Computed values

r²SCAN run on Na3UN3 in I4/mcm finished: computed minimum vertical gap between the valence and conduction bands = 1.29 eV, computed band gap including spin-orbit coupling = 0.96 eV
r2SCANh run on BiSbTeSe2 in R3m finished: computed minimum vertical gap between the valence and conduction bands = 1.04 eV; vs measured: BiSbTeSe2 (tetradymite solid solution, R-3m): band gap = 0.3 eV (77 K, scanning tunneling spectroscopy)
HSE run on Mg2GaPN4 in Pmn21 finished: computed minimum vertical gap between the valence and conduction bands = 4.07 eV, computed band gap including spin-orbit coupling = 4.07 eV, density ρ = 3.89 g/cm3, formation energy ΔE_cp relative to the most competing phases = 32 meV/atom
HSE run on C16H14K2N6O5 in C2 finished: computed minimum vertical gap between the valence and conduction bands = 4.35 eV, computed band gap including spin-orbit coupling = 4.10 eV
HSE run on Al2Ba3Bi4 in C2/c finished: computed minimum vertical gap between the valence and conduction bands = 0.80 eV, computed band gap including spin-orbit coupling = 0.30 eV, computed direct band gap with SOC = 0.34 eV
HSE run on fresnoite (Ba2O8Si2Ti) finished: computed minimum vertical gap between the valence and conduction bands = 5.92 eV, computed band gap including spin-orbit coupling = 5.85 eV
r2SCAN+rVV10 run on K2Sc2Se6U in C2/m finished: computed minimum vertical gap between the valence and conduction bands = 0.89 eV, computed band gap including spin-orbit coupling = 0.72 eV
HSE run on CrGaMnNb in F-43m finished: computed minimum vertical gap between the valence and conduction bands = 0.57 eV
HSE run on LiS4TaTl2 in C2 finished: computed minimum vertical gap between the valence and conduction bands = 2.76 eV, computed band gap including spin-orbit coupling = 2.35 eV, computed direct band gap with SOC = 2.59 eV
HSE run on Li3IrO4 in C2/m finished: computed minimum vertical gap between the valence and conduction bands = 2.28 eV
HSE run on B2O10Pb4S in P2_1/c finished: computed minimum vertical gap between the valence and conduction bands = 4.34 eV; vs measured: band gap = 4.03 eV (monoclinic)
HSE run on olivine-type CaYGaO4 in Pnma finished: computed minimum vertical gap between the valence and conduction bands = 5.13 eV, density ρ = 4.30 g/cm3, formation energy ΔE_cp relative to the most competing phases = 33 meV/atom
HSE run on orthorhombic FeGaO3 finished: computed minimum vertical gap between the valence and conduction bands = 3.85 eV; vs measured: FeGaO3 (rhombohedral, R3c): band gap = 2.26 eV (film, nanostructure, UV-vis absorption)
HSE run on Cd2OSe in I-42d finished: computed minimum vertical gap between the valence and conduction bands = 0.84 eV, computed band gap including spin-orbit coupling = 0.81 eV, computed direct band gap with SOC = 0.81 eV
GW (G₀W₀@r2SCAN) run on BaLu2O4 in Pnma finished: computed minimum vertical gap between the valence and conduction bands = 5.42 eV, Z factor at the valence band edge = 0.77, Z factor at the conduction band edge = 0.84, computed band gap including spin-orbit coupling = 5.27 eV, computed direct band gap with SOC = 5.27 eV
r²SCAN run on O16P5Ti2 in P2/c finished: computed minimum vertical gap between the valence and conduction bands = 0.13 eV
GW (G₀W₀@r2SCAN) run on antifluorite K2ReCl6 in Fm-3m finished: computed minimum vertical gap between the valence and conduction bands = 3.70 eV, Z factor at the valence band edge = 0.77, Z factor at the conduction band edge = 0.78
r²SCAN run on Cs2H6IrNa in P-3m1 finished: computed minimum vertical gap between the valence and conduction bands = 3.02 eV, computed band gap including spin-orbit coupling = 2.67 eV
HSE run on Mo2O12Y5 in C2/m finished: computed minimum vertical gap between the valence and conduction bands = 1.37 eV
HSE run on C18H18O6Zn in C2 finished: computed minimum vertical gap between the valence and conduction bands = 3.88 eV, computed band gap including spin-orbit coupling = 3.64 eV
HSE run on KLiIn2O4 in Cmcm finished: computed minimum vertical gap between the valence and conduction bands = 2.72 eV, computed band gap including spin-orbit coupling = 2.58 eV
HSE run on C14H38N4NiO10 in P-1 finished: computed minimum vertical gap between the valence and conduction bands = 2.83 eV
r²SCAN run on Sr6PuO8 in Fm-3m finished: computed minimum vertical gap between the valence and conduction bands = 1.13 eV, computed band gap including spin-orbit coupling = 0.98 eV
HSE06+D3 run on Bi2OTe2 in P4/nmm finished: computed minimum vertical gap between the valence and conduction bands = 0.96 eV, density ρ = 8.61 g/cm3, formation energy ΔE_cp relative to the most competing phases = 118 meV/atom